Sr₂Ni₄Sb₃As in P-4m2, no. 115 / DFT (r2SCAN) / volume per atom 19.9 Å^3/atom
BaTlSb in P63mc / PET-OMat-S (machine-learned potential) / volume per atom 40.3 Å^3/atom
BaSrSnGe in Amm2, no. 38 / DFT (r2SCAN) / volume per atom 34.3 Å^3/atom
9R-ZnS in R3m / r2SCAN+rVV10 / volume per atom 19.4 Å^3/atom; vs experimental value: ZnS (P63mc): volume 19.81 Å³/atom (diffraction)
Au₂CuAl in Cmmm, no. 65 / DFT (r2SCAN) / volume per atom 15.2 Å^3/atom
C6H5Cl2NO in P21/c / r2SCAN+rVV10 / volume per atom 11.5 Å^3/atom; vs experimental value: volume 12.05 Å³/atom (173 K, diffraction)
Ta2RuAl in Immm / MACE-MPA-0 (machine-learned potential) / volume per atom 16.2 Å^3/atom
Cu2AgAl in Pmmn / DFT (r2SCAN) / volume per atom 13.6 Å^3/atom
KHfAsSe in R3m, no. 160 / DFT (r2SCAN) / volume per atom 25.9 Å^3/atom
Fe₉O₁₀ in P-1, no. 2 / r2SCAN+U / volume per atom 10.4 Å^3/atom
Na3SbO4 in I-43m / PBEsol+D3(BJ) / volume per atom 12.7 Å^3/atom; vs experimental value: Na3SbO4 (P2/c): volume 12.21 Å³/atom (diffraction)
Hf₆CdAg₅ in Cmm2, no. 35 / N12 / volume per atom 19.3 Å^3/atom
C₇H₅FN₂S in P2₁/c, no. 14 / r2SCAN+rVV10 / volume per atom 10.3 Å^3/atom
PbHg₂SSe₂ in P3m1, no. 156 / MS-PBEl / volume per atom 24.6 Å^3/atom
HfNi15Si4 in P4/mmm / DFT (r2SCAN) / volume per atom 10.8 Å^3/atom
CuNbO₃ in R-3, no. 148 / MACE-MPA-0 (machine-learned potential) / volume per atom 12.0 Å^3/atom; vs experimental value: CuNbO3 (C2/m): volume 13.54 Å³/atom (diffraction)
Ba₂Pt₃RuO₁₂ in R-3m, no. 166 / DFT (r2SCAN) / volume per atom 13.8 Å^3/atom
LiGaSSe in I2₁2₁2₁, no. 24, -3% (010) biaxial strain / DFT (PBEsol) / volume per atom 20.6 Å^3/atom
Ba3GaN3H2 in P21 / DFT (r2SCAN) / volume per atom 18.4 Å^3/atom
HfFeSb in Pnma, no. 62 / DFT (r2SCAN) / volume per atom 18.1 Å^3/atom
Ga₂SnO₃ in C2/m, no. 12 / r2SCAN+rVV10 / volume per atom 13.4 Å^3/atom
Zr2O in P-31m / r2SCAN+D3(BJ) / volume per atom 15.7 Å^3/atom
RhCuAg in P4/nmm, no. 129 / DFT (r2SCAN) / volume per atom 14.2 Å^3/atom
Sc2HfCu in P4/mmm / DFT (r2SCAN) / volume per atom 20.1 Å^3/atom
Li₂(OH)At in Pnma, no. 62 / DFT (r2SCAN) / volume per atom 20.2 Å^3/atom
AlB2-type VB₂ in P6/mmm, no. 191 / mBEEF / volume per atom 7.7 Å^3/atom; vs experimental value: volume 7.82 Å³/atom (diffraction)
Mg2Ir3Al9 in Cmcm / DFT (r2SCAN) / volume per atom 16.1 Å^3/atom
GaBAs₂ in R3m, no. 160, under an applied pressure of 5 GPa / DFT (PBEsol) / volume per atom 17.1 Å^3/atom
La₃Zn₄In₄ in Immm, no. 71 / DFT (r2SCAN) / volume per atom 24.3 Å^3/atom
Sc₄As₃Se in Pm-3m, no. 221 / DFT (PBEsol) / volume per atom 19.7 Å^3/atom
NiNb₂O₆ in C2/m, no. 12 / PET-OMat-S (machine-learned potential) / volume per atom 12.7 Å^3/atom; vs experimental value: NiNb2O6 (Pbcn): volume 11.16 Å³/atom (diffraction)
MoAgSi₂ in P2₁, no. 4 / DFT (r2SCAN) / volume per atom 15.0 Å^3/atom